Simulation summary

crystal & symmetry & case & functional & remark & result & measured \\
\hline
InAs1−xPx (x = 0.625)/InxAl1−xP (x = 0.8125) heterojunction on a (001) InP substrate & - & - & HSE06 + SOC & - & conduction band discontinuity ΔEc (positive if higher in In0.8125Al0.1875P) 0.428 eV; valence band discontinuity ΔEv (positive if higher in InAs0.375P0.625) 0.292 eV; theoretical band gap of InAs0.375P0.625 0.956 eV; theoretical band gap of In0.8125Al0.1875P 1.68 eV & - \\
Sc7Cu2Te2 & Imm2 & - & DFT (r2SCAN) & - & magnetic moment 0.2 Bohr magnetons per atom & - \\
ordered Cd0.25Zn0.75Te & P-43m & Zn_{Cd}, in the growth that favours it most & r2SCAN+rVV10 with HSE06 band edges & - & formation energy with the Fermi level at midgap -0.08 eV & - \\
MgYNO & P4/mmm & - & DFT (LDA) & - & electron band mass 0.22 m_0 & - \\
TiMnTe4 & P-3m1 & Sb_{Te} (next to 3 Ti), 1 in 16 & r2SCAN+rVV10 & - & DOS near EF (about ±0.4 eV) 0.447 states/eV per atom; spin polarization near the Fermi level 37.81 %; net μ_spin per cell 12.06 μ_B; maximum atom-resolved spin moment 3.654 μ_B & - \\
MgNiSiO4 & Pnma & - & Boltzmann equation in r2SCAN+U & - & coherence fraction κC/κL at room temperature (r2SCAN+U, BTE) 4.00 %; average phonon linewidth-to-frequency ratio at room temperature from the Boltzmann transport equation with r2SCAN+U 1.30 % & - \\
Na3Li4SrAg2Mg2Te8 & C2/m & (4 0 1) surface & DFT (r2SCAN) & - & specific surface energy 0.3 J m⁻² & - \\
BaZn2In2 & I4/mmm & - & DFT (r2SCAN) & metallic, and in good metals electrons carry most of the heat & ratio of bulk modulus to shear modulus 1.50; longitudinal wave speed cL 3.69 km/s; S-wave velocity VS 2.19 km/s; average sound speed v_avg 2.43 km/s; θ_Debye 246 K; minimum lattice thermal conductivity κ_min 0.52 W m⁻¹ K⁻¹ & - \\
cubic ZnS(110) on top of ZnSiAs2(110) & - & - & r2SCAN+rVV10 & - & work of separation 1.44 J m⁻²; min. cross-interface atomic distance 2.24 Å; interface dipole barrier -0.16 eV & - \\
Rb2In2B2P4O16(OH)2 & P-1 & - & DFT (r2SCAN) & - & strongest infrared line wavenumber 966 1/cm; intensity of the strongest infrared line 3194 km/mol; total infrared absorption intensity 22058 km/mol; ωLO,max 3675 1/cm & - \\
Mg2HfSnN4 & P2/m & - & DFT (r2SCAN) & - & mean atomic volume 11 Å³ per atom & - \\
LuBiO3 & Pnma & - & DFT (r2SCAN) & - & stiffness coefficient c44 76.9 GPa; stiffness coefficient c55 59.7 GPa; stiffness coefficient c66 65.3 GPa & - \\
Ca7HgHf12O32 & Cm & - & hybrid DFT (HSE06) & - & theoretical band gap with SOC 4.67 eV & - \\
CeScO2Se & P4mm & - & DFT (r2SCAN) & - & electron effective mass for density of states calculations 4.2 m_0; effective density of states at the conduction band edge at room temperature 2.1e+20 cm^-3; energy separation to the next conduction band of the same spin 0.01 eV; hole mass 42 m_0; hole density-of-states effective mass 23 m_0; effective density of states in the valence band at room temperature 2.8e+21 cm^-3 & - \\
AlVO(BO3) & P21/c & - & r2SCAN+U & - & mass per unit volume 3.97 g/cm³; formation energy with respect to competing phases 14 meV atom⁻¹ & - \\
LiFeAs & P4/nmm & - & DFT (r2SCAN) & - & 450 nm reflectance 40 %; 550 nm reflectance 46 %; 633 nm reflectance 45 %; 650 nm reflectance 46 % & - \\
Ni6RhZn2 & C2/m & - & DFT (r2SCAN) & - & g(EF) 0.86 per eV per atom & - \\
Na2Ni2C12O12·2H2O & P21/c & - & hybrid DFT (HSE06) & - & theoretical smallest direct gap 4.39 eV & - \\
C12H14AgF6N6P & C2/c & - & r2SCAN+rVV10 & - & energy offset between the first and second valence bands 0.00 eV & - \\
HfZrMnCo & P4mm & - & DFT (r2SCAN) & - & Zr-site μ_spin magnitude (incl. SOC) 0.45 μ_B; Mn-site μ_spin magnitude (incl. SOC) 3.41 μ_B; Co-site μ_spin magnitude (incl. SOC) 1.44 μ_B & - \\
W2Pt6Cu3Ag & I4mm & - & OFR2 & - & theoretical VBM–CBM gap 0.0 eV & - \\
Ta2SiP3 & P-4m2 & on the lattice of Hf2SiP3 & hybrid DFT (HSE06) & - & theoretical VBM–CBM gap 0.0 eV & - \\
MnFeSi8 & Cmmm & - & HSE12 & - & magnetic moment 0.3 Bohr magnetons per atom & - \\
MnP-type iron monophosphide & - & - & DFT (r2SCAN) & - & bulk modulus B0 170 GPa & bulk modulus = 205 GPa (MnP-type orthorhombic, high-pressure diffraction) \\